Calculated properties

Within PET-OMat-S+D3(BJ) (machine-learned potential), MgHg2ZnTe4 in P3m1 is found to have a Hill shear modulus of 12.64 GPa, an E_Hill of 34.33 GPa, a C11 of 56.54 GPa, a C12 of 33.45 GPa, a C13 of 28.09 GPa and a C33 of 69.51 GPa.

TiMnPt₂ in P4/mmm was studied in r²SCAN, where its unscreened plasma frequency equals 4.08 eV, its Fermi-surface rms average of vF equals 3.48 ×10⁵ m/s, its product of resistivity and mean free path equals 13.2 ×10⁻¹⁶ Ω m², its smallest principal plasma frequency equals 3.75 eV, its largest principal plasma frequency equals 4.67 eV and its resistivity × MFP along the best axis equals 11.5 ×10⁻¹⁶ Ω m².

In₂Al₃NP₄ in R3m was studied in GFN1-xTB (tight binding), where its V/N equals 21.8 Å³ per atom.

ScNi2Cu3 in P6/mmm was studied in r²SCAN, where its Vzz(Sc) equals 4.93 ×10²¹ V/m², its EFG asymmetry parameter η at the Sc site equals 0.00, its Sc quadrupolar coupling magnitude equals 26.2 MHz, its max. NQR freq. (Sc) equals 5.62 MHz, its Vzz(Ni) equals -0.54 ×10²¹ V/m² and its EFG asymmetry parameter η at the Ni site equals 0.00.

Within r²SCAN, Ca₂LaMg₅ in I4/mmm is found to have a Vzz(Ca) of -0.35 ×10²¹ V/m², an EFG asymmetry parameter η at the Ca site of 0.00, a Ca quadrupolar coupling magnitude of 0.346 MHz, a max. NQR freq. (Ca) of 0.074 MHz, a Vzz(La) of -0.91 ×10²¹ V/m² and an EFG asymmetry parameter η at the La site of 0.00.

(ClO₂)NbF₆ in Pmmn was studied in r2SCAN+rVV10 shifted to the HSE06 gap, where its lowest photon energy with direct absorption coefficient α_dir ≥ 1 μm⁻¹ equals 4.43 eV, its calculated absorption edge offset above Eg equals 0.05 eV, its lowest photon energy with direct absorption coefficient α_dir ≥ 10 μm⁻¹ equals 4.43 eV, its linear absorption coefficient (direct transitions, 589 nm) equals 0.00 per μm and its ideal solar conversion efficiency of a 0.5 micron thick PV cell without phonon-assisted absorption equals 0.0 %.

Within r²SCAN, Cs₂Zn₃SiP₄ in C222 is found to have an enthalpy of formation of -0.49 eV/atom.

PuBrCl in P3m1 was studied in r2SCAN+rVV10, where its average Bader charge of Pu equals 1.46 e, its average Bader charge of Br equals -0.70 e and its average Bader charge of Cl equals -0.76 e.

Within HSE06, NaWO2(PO4) in P21/c is found to have a calculated band gap of 5.12 eV.

Ti₃Cu₄In₂ in P3̄m1 was studied in r²SCAN, where its total magnetic moment per atom equals 0.20 μB per atom.

SrThI₆ in R3̄ was studied in r²SCAN, where its lowest optical-branch frequency at the BZ center (negative for an imaginary mode) equals 29.78 cm^-1.

Within OFR2, B2 rhodium aluminide in Pm3̄m is found to have an enthalpy of formation of -1.07 eV/atom. Experiment gives it a formation enthalpy of -212.7 kJ/mol, or -1.102 eV/atom (powder, direct synthesis calorimetry).

CdI2-type VCl2 in P-3m1 was studied in r2SCAN0, where its V/N equals 23.0 Å³ per atom.

Y3ZnTe2 in Immm was studied in r2SCAN+rVV10, where its N(EF) with SOC equals 0.49 per eV per atom.

Within r²SCAN, LaNi in Cmcm (-2% biaxial strain in the (001) plane) is found to have a unit-cell parameter a of 3.746 Å, a b of 10.78 Å, a unit cell dimension c of 4.436 Å, a calculated density of 7.323 g/cm3, an average nearest-neighbor distance of 2.830 Å and a shortest bond length from La to its first coordination sphere of 2.921 Å. Experiment gives LaNi (Cmcm) a = 3.907, b = 10.81, c = 4.396 Å (on the paper's own axes).

Within TASK, BaAlGeH in P3m1 is found to have a harmonic mean of the directional hole effective masses of 1.302 m0.

Within r²SCAN, LaPd₄In₈ in I4/mmm is found to have a lightness in the CIE L*a*b* color space of 81, a color coordinate a* of -1, a CIE b* of 5 and a chroma (C*ab) of 5.

Within PET-OMAD-S (machine-learned potential), ordered PbSi₀.₂₅Ge₀.₇₅ in P3m1 (same cell size and shape as Sn₄SiGe₃) (remark: without LO-TO splitting) is found to have a highest phonon wavenumber at q = 0 (without LO–TO splitting) of 365 cm^-1.

Within HSE06, titanium tellurite in Ia3̄ is found to have a total magnetic moment per atom of 0.00 μB per atom.

Within r²SCAN, half-Heusler GdNiBi is found to have a total magnetic moment per atom of 0.00 μB per atom.

RuPtP₄ in P2₁ was studied in HSE06, where its calculated direct gap Eg^dir equals 1.52 eV and its calculated electronic band gap Eg with SOC included equals 1.02 eV.

Mo2Si3C5 in R3m was studied in OFR2, where its density of states within about 0.2 eV of the Fermi energy equals 0.377 states/eV per atom.

Within r²SCAN, Na₂BaSiO₄ in I4̄2m is found to have a Ba quadrupolar coupling magnitude of 50.7 MHz, a max. NQR freq. (Ba) of 25.4 MHz, a Vzz(Si) of 0.32 ×10²¹ V/m², an EFG asymmetry parameter η at the Si site of 0.00, a Vzz(O) of 3.87 ×10²¹ V/m² and an EFG asymmetry parameter η at the O site of 0.35.

Within r2SCAN+rVV10, Ag₂BeSnSe₄ in I4̄2m is found to have a vibrational free energy F_vib at T = 50 K of 29 meV atom⁻¹, a vibrational free energy F_vib at T = 100 K of 22 meV atom⁻¹, a vibrational free energy F_vib at T = 200 K of -3 meV atom⁻¹, a vibrational free energy F_vib at T = 298 K of -39 meV atom⁻¹, a vibrational free energy F_vib at T = 600 K of -191 meV atom⁻¹ and a vibrational free energy F_vib at T = 1000 K of -453 meV atom⁻¹.